Simulation summary

PBEsol+DMFT run on NiSbAs [Pmn2_1] finished: electronic heat capacity coefficient γ = 3.564 mJ/(mol K²)
PBEsol+DMFT run on Co4Ni [Immm] finished: electronic heat capacity coefficient γ = 76.70 mJ/(mol K²)
DFT-r2SCAN run on Cs3LiF4 [C2/m] finished: vibrational entropy (50 K) = 57.6 J/(mol K), vibrational entropy (100 K) = 132.0 J/(mol K), vibrational entropy (200 K) = 237.6 J/(mol K), vibrational entropy (298 K) = 308.8 J/(mol K), vibrational entropy (600 K) = 442.4 J/(mol K), vibrational entropy (1000 K) = 542.4 J/(mol K)
DFT-r2SCAN run on LaZn11Al [C2/m] finished: energy above hull = 42 meV/atom, cohesive energy = 2.04 eV/atom, states at Fermi level = 0.22 per eV per atom, unenhanced Sommerfeld coefficient = 6.9 mJ/(mol K²), density = 7.11 g/cm³
DFT-r2SCAN run on PbBi2NpO8 [Cmmm] finished: energy above hull = 149 meV/atom, cohesive energy = 4.55 eV/atom, states at Fermi level = 0.26 per eV per atom, unenhanced Sommerfeld coefficient = 7.4 mJ/(mol K²), density = 8.53 g/cm³, formation energy with spin-orbit coupling = -1.605 eV/atom
r2SCAN+rVV10 run on AgSeO3 [P21/m] finished: energy above hull = 125 meV/atom, cohesive energy = 3.38 eV/atom, states at Fermi level = 0.35 per eV per atom, unenhanced Sommerfeld coefficient = 4.10 mJ/(mol K²), density = 5.55 g/cm³
r2SCAN+rVV10 run on NiSCl [Pmmn] finished: energy above hull = 154 meV/atom, cohesive energy = 3.74 eV/atom, states at Fermi level = 0.33 per eV per atom, unenhanced Sommerfeld coefficient = 2.37 mJ/(mol K²), density = 3.90 g/cm³
r2SCAN+U+rVV10 run on CdCl2-type cobalt(II) chloride (CoCl2) finished: vibrational entropy (50 K) = 8.7 J/(mol K), vibrational entropy (100 K) = 29.1 J/(mol K), vibrational entropy (200 K) = 67.2 J/(mol K), vibrational entropy (298 K) = 93.9 J/(mol K), vibrational entropy (600 K) = 144.3 J/(mol K), vibrational entropy (1000 K) = 182.1 J/(mol K); vs experiment: standard entropy 109 J/(mol K) (trigonal)
DFT-PBEsol run on CSi5 [Imm2] finished: lowest optical phonon at the zone centre (negative if imaginary) = 117.9 cm⁻¹, mean linear thermal expansion coefficient at 300 K = 1.957 10⁻⁶/K, mean Grüneisen parameter at 300 K = 0.354, heat capacity at constant pressure at 300 K = 112.08 J/(mol K), entropy at 298.15 K = 103.20 J/(mol K)
r2SCAN+rVV10 run on amorphous 27.1Al2O3–54.2ZrO2–11.8Ga2O3–6.9TiO2 (mol%) (remark: a learned potential made the glass) finished: vibrational entropy at 300 K = 2.01 k_B per atom, zero-point energy = 77.3 meV/atom
r2SCAN+rVV10 run on Sr2GaSbAs [P21/m] finished: energy above hull = 120 meV/atom, cohesive energy = 3.51 eV/atom, states at Fermi level = 0.42 per eV per atom, unenhanced Sommerfeld coefficient = 5.00 mJ/(mol K²), density = 4.75 g/cm³, formation energy with spin-orbit coupling = -0.959 eV/atom
DFT-r2SCAN run on PtIn6Ga2O8 [Fm-3m] finished: isochoric heat capacity (50 K) = 75 J/(mol K), isochoric heat capacity (100 K) = 173 J/(mol K), isochoric heat capacity (200 K) = 298 J/(mol K), isochoric heat capacity (298 K) = 354 J/(mol K), isochoric heat capacity (600 K) = 405 J/(mol K), isochoric heat capacity (1000 K) = 416 J/(mol K)
DFT-r2SCAN run on Sc4Rh7Ge6 [Im-3m] finished: isochoric heat capacity (50 K) = 95 J/(mol K), isochoric heat capacity (100 K) = 253 J/(mol K), isochoric heat capacity (200 K) = 367 J/(mol K), isochoric heat capacity (298 K) = 396 J/(mol K), isochoric heat capacity (600 K) = 416 J/(mol K), isochoric heat capacity (1000 K) = 422 J/(mol K)
r2SCAN+rVV10 run on osmium trioxide difluoride (OsO3F2) [P2_1/c] finished: vibrational entropy (50 K) = 16.2 J/(mol K), vibrational entropy (100 K) = 42.6 J/(mol K), vibrational entropy (200 K) = 91.8 J/(mol K), vibrational entropy (298 K) = 131.4 J/(mol K), vibrational entropy (600 K) = 217.8 J/(mol K), vibrational entropy (1000 K) = 289.2 J/(mol K)
DFT-r2SCAN run on BaPdGe2Si [I4mm] finished: energy above hull = 36 meV/atom, cohesive energy = 4.26 eV/atom, states at Fermi level = 0.36 per eV per atom, unenhanced Sommerfeld coefficient = 4.30 mJ/(mol K²), density = 6.58 g/cm³
r2SCAN+rVV10 run on Rb8O5 [C2/m] finished: energy above hull = 123 meV/atom, cohesive energy = 2.63 eV/atom, states at Fermi level = 0.63 per eV per atom, unenhanced Sommerfeld coefficient = 19.1 mJ/(mol K²), density = 3.49 g/cm³
r2SCAN, harmonic, at constant volume run on Ac2O3 [C2/m] finished: harmonic heat capacity at 298 K by r2SCAN = 109.5 J/(mol K)
r2SCAN+rVV10 run on Cu2HgSiTe3Se [Cm] finished: isochoric heat capacity (50 K) = 85.6 J/(mol K), isochoric heat capacity (100 K) = 142.4 J/(mol K), isochoric heat capacity (200 K) = 178.4 J/(mol K), isochoric heat capacity (298 K) = 189.6 J/(mol K), isochoric heat capacity (600 K) = 196.8 J/(mol K), isochoric heat capacity (1000 K) = 198.4 J/(mol K)
PBEsol+DMFT run on beta-molybdenum digermanide (MoGe2) finished: electronic heat capacity coefficient γ = 1.323 mJ/(mol K²)
DFT-r2SCAN run on Sc4PtSnO [Cmcm] finished: energy above hull = 107 meV/atom, cohesive energy = 5.52 eV/atom, states at Fermi level = 0.48 per eV per atom, unenhanced Sommerfeld coefficient = 7.98 mJ/(mol K²), density = 6.35 g/cm³, formation energy with spin-orbit coupling = -1.539 eV/atom
PET-MAD, harmonic, on a structure that the potential relaxed and DFT didn't run on SrCu4O3 [Cm] finished: ratio of the lowest phonon gap's upper edge to its lower (1 if there is no gap) by a learned potential = 1.18, zero-point energy by a learned potential = 46.8 meV per atom, vibrational entropy at 298 K by a learned potential = 239.2 J/(mol K)
DFT-r2SCAN run on BaLa5Sn3 [P63/mcm] finished: energy above hull = 40 meV/atom, cohesive energy = 4.20 eV/atom, states at Fermi level = 0.70 per eV per atom, unenhanced Sommerfeld coefficient = 14.94 mJ/(mol K²), density = 6.54 g/cm³, formation energy with spin-orbit coupling = -0.706 eV/atom
DFT-r2SCAN run on V2RuPt2 [C2/m] finished: energy above hull = 95 meV/atom, cohesive energy = 5.85 eV/atom, states at Fermi level = 0.71 per eV per atom, unenhanced Sommerfeld coefficient = 8.40 mJ/(mol K²), density = 13.91 g/cm³, formation energy with spin-orbit coupling = -0.446 eV/atom
DFT-r2SCAN run on Sc3Ru3AsP2 [P-62m] finished: energy above hull = 53 meV/atom, cohesive energy = 5.69 eV/atom, states at Fermi level = 0.33 per eV per atom, unenhanced Sommerfeld coefficient = 6.93 mJ/(mol K²), density = 6.91 g/cm³
DFT-r2SCAN run on A15 trichromium silicide (Cr3Si) finished: energy above hull = 0.0 meV/atom, cohesive energy = 3.94 eV/atom, states at Fermi level = 0.58 per eV per atom, unenhanced Sommerfeld coefficient = 5.44 mJ/(mol K²), density = 6.67 g/cm³; vs experiment: density 6.52 g/cm³ (A15, pycnometric)
DFT-r2SCAN run on Hf4ZnGe [P4/mcc] finished: energy above hull = 41 meV/atom, cohesive energy = 5.55 eV/atom, states at Fermi level = 0.87 per eV per atom, unenhanced Sommerfeld coefficient = 12.24 mJ/(mol K²), density = 12.23 g/cm³, formation energy with spin-orbit coupling = -0.419 eV/atom
r2SCAN, harmonic run on Ag2S [Cmcm] (remark: relaxed again to a c axis 8% shorter than its try's) finished: ratio of the lowest phonon gap's upper edge to its lower (1 if there is no gap) by r2SCAN = 1.67, zero-point energy by r2SCAN = 23.1 meV per atom, vibrational entropy at 298 K by r2SCAN = 144.3 J/(mol K); vs experiment: Ag2S (phase not stated): standard entropy 150.6 J/(mol K) (high-temperature cubic form)
PBEsol+DMFT run on HfIrCoIn [Imm2] finished: electronic heat capacity coefficient γ = 24.644 mJ/(mol K²)
r2SCAN+rVV10 run on Ag3TeSe2 [C2/m] finished: energy above hull = 101 meV/atom, cohesive energy = 2.90 eV/atom, states at Fermi level = 0.31 per eV per atom, unenhanced Sommerfeld coefficient = 4.44 mJ/(mol K²), density = 6.91 g/cm³, formation energy with spin-orbit coupling = 0.005 eV/atom
PBEsol+DMFT run on vanadium ditelluride (VTe2) [P-6m2] finished: electronic heat capacity coefficient γ = 21.141 mJ/(mol K²)
DFT-r2SCAN run on IrGa [P2_13] finished: energy above hull = 20 meV/atom, cohesive energy = 5.40 eV/atom, states at Fermi level = 0.32 per eV per atom, unenhanced Sommerfeld coefficient = 1.52 mJ/(mol K²), density = 15.15 g/cm³, formation energy with spin-orbit coupling = -0.398 eV/atom; vs experiment: IrGa (Pm-3m): formation enthalpy -86.6 kJ/mol (by direct synthesis calorimetry)
DFT-r2SCAN run on Zr6Ir5Cu [Immm] finished: energy above hull = 96 meV/atom, cohesive energy = 6.90 eV/atom, states at Fermi level = 0.83 per eV per atom, unenhanced Sommerfeld coefficient = 23.4 mJ/(mol K²), density = 12.28 g/cm³, formation energy with spin-orbit coupling = -0.758 eV/atom